Calculations on tetragonal BaSn4Te5 [I4/m] (temperature: 300) with self-consistent phonons (a learned potential corrected by PBEsol, on DFT's structure as the potential relaxed it when warm) yield a minimum static SCPH frequency in the superlattice at room temperature with a PBEsol-corrected potential of 18 cm⁻¹, a static-limit frequency of the softest cell-doubling zone-boundary mode at room temperature from SCPH with a PBEsol-corrected interatomic potential of 20 cm⁻¹, a static frequency ω of the lowest-lying q = 0 optical phonon at room temperature by SCPH on a PBEsol-corrected potential of 26 cm⁻¹, a static frequency of the lowest zone-center optical phonon, if polar, at room temperature (SCPH, PBEsol-corrected potential) of 26 cm⁻¹, an anharmonicity metric σ_A (SCPH, T = 300 K, relaxed with an MLFF corrected to the PBEsol level) of 0.40 and a volume per atom at room temperature (SCPH, PBEsol-corrected ML potential) of 34.04 Å3/atom.
With self-consistent phonons (a learned potential corrected by PBEsol, on DFT's structure as the potential relaxed it when warm), we obtain for cubic rubidium germanium iodide (RbGeI3) [Pm-3m] (temperature: 300) a minimum static SCPH frequency in the superlattice at room temperature with a PBEsol-corrected potential of -12 cm⁻¹, a static-limit frequency of the softest cell-doubling zone-boundary mode at room temperature from SCPH with a PBEsol-corrected interatomic potential of -12 cm⁻¹, a static frequency ω of the lowest-lying q = 0 optical phonon at room temperature by SCPH on a PBEsol-corrected potential of 21 cm⁻¹, a static frequency of the lowest zone-center optical phonon, if polar, at room temperature (SCPH, PBEsol-corrected potential) of 21 cm⁻¹, an anharmonicity metric σ_A (SCPH, T = 300 K, relaxed with an MLFF corrected to the PBEsol level) of 0.64 and a volume per atom at room temperature (SCPH, PBEsol-corrected ML potential) of 40.85 Å3/atom. Experimentally, it has a volume of 43.07 Å³/atom (diffraction).